Simulation summary

- C54-TiSi$_{2}$, under uniaxial strain of -0.75% in the [010] direction: PET-OMat-S (machine-learned potential) cell volume per atom 14 Å³ per atom; vs experimental value: unstrained TiSi2 (Fddd): volume = 14.14 Å³/atom (diffraction)
- CaMg$_{3}$(CO$_{3}$)$_{4}$ in R32: PBE ΔE$_{f}$ -2.1 eV atom⁻¹; vs experimental value: formation enthalpy = -4529.6 kJ/mol (huntite, 298.15 K)
- Na2BaOsH6 in F-43m: GW (G0W0 from r²SCAN) theoretical bandgap 3.5 eV
- α-GeTe in R3m: HSE06@PBE theoretical smallest valence-to-conduction band gap at the same k-point 1.044 eV
- PdZn in P4/mmm, using the NiZn cell parameters: PBE bulk modulus 331 GPa
- hcp Hf in P63/mmc, (10-10) surface, 8.2 Å film: r²SCAN work function φ 3.8 eV; vs experimental value: Hf (hcp, P63/mmc): work function = 3.9 eV (photoemission)
- PtCu$_{2}$ in P$\bar{3}$m1: PBEsol density of states within about 0.2 eV of the Fermi energy 0.350 states/eV per atom, mean Fermi speed 8.415 10⁵ m/s, direction-averaged ω$_{p}$ 7.242 eV, unscreened plasma energy in the basal plane 7.672 eV, ω$_{p}$ ∥ c 6.295 eV, direction-averaged resistivity scaling figure of merit (ρ$_{0λ}$) 8.082 10⁻¹⁶ Ω m²
- Cd$_{2}$PCl$_{2}$ in C2/m, without spin polarization: r²SCAN density 4.46 g/cm3, cohesive energy of the solid 2.51 eV atom⁻¹
- cinnabar HgTe: PBE cell volume per atom 34 Å³ per atom; vs experimental value: HgTe (F-43m): volume = 33.85 Å³/atom (diffraction)
- c-BN, (001)-plane biaxial strain: -1.5%: PBEsol wavenumber of the lowest-lying optical phonon at the Brillouin zone centre (negative if imaginary) 1070 cm⁻¹
- LiCoSe$_{2}$ in R$\bar{3}$m: PBEsol (remark: without LO-TO splitting) highest-frequency Γ mode without LO–TO splitting 271 cm⁻¹
- LaCuP in P6$_{3}$/mmc: r²SCAN magnetic moment 0.0 μB/atom